{"formula": "beta-SiC", "experiment": "volume = 10.35 Å³/atom (diffraction)", "xc": "r2SCAN", "average volume per atom [Å³/atom]": 10.3}